Formula; Symmetry; System; Theory; Remark; Result; expt.
CdHgCsF6; C2/m; -; r2SCAN meta-GGA; -; calculated electronic band gap 0.7 eV; -
InTiNi2; P4/mmm; -; r2SCAN meta-GGA; -; "EFG Vzz (Ni) -4.87 ×10²¹ V/m²; EFG asymmetry parameter η at the Ni site 0.00; magnitude of the Ni quadrupole coupling constant 19.1 MHz; highest zero-field quadrupole resonance frequency of the Ni nuclei 9.54 MHz; EFG Vzz (Ti) 2.74 ×10²¹ V/m²; EFG asymmetry parameter η at the Ti site 0.00"; -
MnCo2Ge; Fm-3m; As substituting for Mn, 25% As; r2SCAN meta-GGA; -; "density of states N(E) averaged over approximately EF ± 0.4 eV 0.311 states/eV per atom; electron spin polarization in an energy window around EF 57.40 %; net spin magnetisation per cell 18.13 μ_B; maximum spin magnetic moment on a single atom 3.448 μ_B"; -
Ta3YC4; Cmmm; -; r2SCAN meta-GGA; -; "plasma energy ħω_p 5.47 eV; Fermi velocity vF (rms) 7.05 ×10⁵ m/s; product of resistivity and mean free path 12.2 ×10⁻¹⁶ Ω m²; ωp,min 5.12 eV; highest plasma frequency ωp in any direction 5.72 eV; ρ0λ along the best axis 11.4 ×10⁻¹⁶ Ω m²"; -
AlGaCaTe4; P4/nbm; -; PET-OMat-S+D3(BJ) (machine-learned potential); without LO-TO splitting; ω_max(Γ) 326 1/cm; -
AuSrSbTe3; P21/m; recoil-free γ-ray resonance absorption by antimony-121; r2SCAN+rVV10; -; "δ(Sb) relative to InSb -7.05 mm/s; Sb quadrupole interaction eQV_zz 2.73 mm/s; EFG Vzz (Sb) -6.24 ×10²¹ V/m²; EFG asymmetry parameter η at the Sb site 0.12"; -
PdPt4; R-3m; -; DFT (PBEsol); -; "C33 381.5 GPa; C44 52.95 GPa; Poisson's ratio (Voigt–Reuss–Hill average) 0.384; longitudinal wave velocity of the polycrystalline aggregate 4.290 km s⁻¹; transverse elastic wave velocity in the polycrystal 1.862 km s⁻¹; Debye temperature derived from elastic moduli 254.4 K"; -
(001)-oriented LaH6P3O6 surface; P-1; outermost layer H2P, subsurface O; r2SCAN meta-GGA; -; surface energy per unit area 0.2 J/m^2; -
TaRb3Cl2F6; C2/m; -; r2SCAN meta-GGA; -; formation enthalpy -3.0 eV atom⁻¹; -
AuPt5Mg6; Cmmm; -; r2SCAN meta-GGA; -; bulk modulus K 130 GPa; -
Tb4HfAl15; R-3m; -; r2SCAN meta-GGA; metallic, and in good metals electrons carry most of the heat; "K/μ 1.29; vl 5.70 km s⁻¹; S-wave velocity VS 3.52 km s⁻¹; Debye velocity 3.88 km s⁻¹; Debye temperature θD 436 K; minimum lattice contribution to the thermal conductivity 1.0 W/mK"; -
Ti2HfTaC2N2; C2/m; 2 + 2 superlattice; PET-OMAD-S (machine-learned potential); -; cell volume per atom 10 A^3/atom; -
InF; Aem2; -; r2SCAN+rVV10; -; "EFG Vzz (In) -11.6 ×10²¹ V/m²; EFG asymmetry parameter η at the In site 0.31; magnitude of the In quadrupole coupling constant 217 MHz; highest zero-field quadrupole resonance frequency of the In nuclei 35.8 MHz; EFG Vzz (F) 3.19 ×10²¹ V/m²; EFG asymmetry parameter η at the F site 0.08"; -
Pnma LaCrO3(100) on Pm-3m ScF3(110); -; -; r2SCAN+rVV10 with HSE06 band edges; -; "barrier height for holes going from the film to the substrate 4.13 eV; barrier height for electrons going from the substrate to the film -0.25 eV"; -
zinc-blende GaSb; F-43m; electrons; r2SCAN+SOC; The undoped crystal's own electrons and holes change the coefficient by 10 μV/K or more up to 10¹⁸ per cm³ at 600 K and up to 10¹⁹ at 900 K, and the second set's often at heavier doping and lower temperature too. Those values hang on the gap, and on giving electrons and holes the same relaxation time. r2SCAN usually makes a gap too narrow. HSE06 gives these bands a gap of 0.66 eV; "absolute Seebeck coefficient S(T = 900 K) at doping level N = 1e+18 cm⁻³ -255 uV/K; absolute Seebeck coefficient S(T = 900 K) at doping level N = 1e+19 cm⁻³ -328 uV/K; absolute Seebeck coefficient S(T = 900 K) at doping level N = 1e+20 cm⁻³ -192 uV/K"; -
(001)-oriented Co2SeO3F2 surface; Pnma; outermost layer Se, subsurface 2 O (out of O2F2), 2 F (out of O2F2), O and 4 Co, from the bulk band edges; HSE06 hybrid DFT; -; surface electron affinity (EA) 2.4 eV; -
η-AuSn4; Ccce; +3.6% uniaxial strain along [100], other dimensions held; MS-B86bl; -; density of states N(E) averaged over approximately EF ± 0.2 eV 0.480 states/eV per atom; -
LiV2N3; Cmcm; -; PBEsol+DMFT at 600 K; -; relative DMFT spectral weight of the magnetic ions at the poorer gap edge (taken as 0 for no gap or a gap set by a wide band) 0.00 %; -
sellaite (MgF2); -; [001], [110] shear strain component = +3%; DFT (PBEsol); -; "minimum optical phonon frequency ω_min at the Γ point (imaginary modes negative) 84.25 1/cm; average lattice thermal conductivity at 300 K 19.77 W/mK; phonon thermal conductivity perpendicular to the c-axis at 300 K 16.43 W/mK; κL along the c axis at 300 K 26.47 W/mK; mean κ_lat of the monoisotopic crystal at T = 300 K 20.05 W/mK"; "unstrained MgF2 (P42/mnm): thermal conductivity = 14.6 W/(m K) (Kodak Irtran 1), thermal conductivity = 21 W/(m K) (single crystal, in the basal plane); unstrained MgF2 (rutile, P42/mnm): thermal conductivity = 21 W/(m K) (single crystal, along c, 300 K)"
Ag2SrTeSe; P3m1; -; HSE06 hybrid DFT; -; "calculated lowest direct bandgap 1.23 eV; calculated Eg (with SOC) 1.00 eV; calculated direct gap Eg,dir with spin-orbit coupling included 1.00 eV"; -
HfIn2MgO6; R3; -; HSE06 hybrid DFT; -; calculated electronic band gap 4.2 eV; -
CuC3NH4I; P-1; -; r2SCAN+rVV10 and r2SCAN; -; "Fröhlich coupling constant α for electrons 2.44; polaronic binding energy of a conduction electron 43 meV; hole Fröhlich coupling constant 1.74; hole polaron binding energy 31 meV; m_pol (holes) 3.7 m0; average ħω_LO 17 meV"; -
CrCoSe2; Pmm2; -; r2SCAN+SOC; -; "MAE per unit volume 0.28 MJ/m³; magnetocrystalline anisotropy (MCA) 0.072 meV per magnetic atom"; -
C14H14Cl2N2O4Pt; C2/c; external pressure of 4.5 GPa; rVV10; -; cell volume per atom 9 A^3/atom; C14H14Cl2N2O4Pt (C2/c) at ambient pressure: volume = 10.99 Å³/atom (150 K, diffraction)
TaCuLi2S4; Pmn21; -; r2SCAN meta-GGA; -; "distance to the convex hull 41 meV/atom; cohesive energy Ec 4.48 eV atom⁻¹; volumetric mass density 3.89 g cm⁻³; E_form (SOC) -1.123 eV atom⁻¹"; -
BaMg5Bi4; P-3m1; self-trapped hole; r2SCAN+rVV10; no self-trapped carrier was found; self-trapping energy 0.00 eV; -
YAlO3(001) covered by Mo(110); -; -; r2SCAN+rVV10; this method failed a lab check: work of separation; work of separation (WoS) 2.10 J/m^2; -
PtCoSc2C; P4/mmm; -; r2SCAN meta-GGA; -; net magnetic moment μ 0.3 μ_B/atom; -
MgPSeS2; C2/m; point defect Va_P; r2SCAN+rVV10 with HSE06 band edges; -; "zero-phonon energy for hole capture at a centre of charge -1 1.74 eV; lattice relaxation energy for hole capture by the -1 charge state 0.93 eV; avg. phonon energy (h⁺ capture at q = -1) 12 meV; lower bound on the HR factor for hole capture at charge -1 76.9; classical hole capture barrier (q = -1) 0.18 eV; luminescence band maximum for radiative capture of a hole by the defect with charge -1 0.81 eV"; -
Ca3P2F; C2/c; -; r2SCAN meta-GGA; -; "elastic constant C11 80.9 GPa; elastic constant C12 33.1 GPa; elastic constant C13 23.4 GPa; elastic constant C22 68.7 GPa; elastic constant C23 22.8 GPa; elastic constant C33 106 GPa"; -
Cu11Ba6F34; P-1; -; r2SCAN meta-GGA; -; cell volume per atom 14 A^3/atom; volume = 13.69 Å³/atom (diffraction)
RhNiMg2Ge2; Ibam; -; r2SCAN meta-GGA; -; "spectral extent of optical hyperbolicity 0.00 eV; average interband dielectric loss factor ε″ over the 800–2500 nm band 27"; -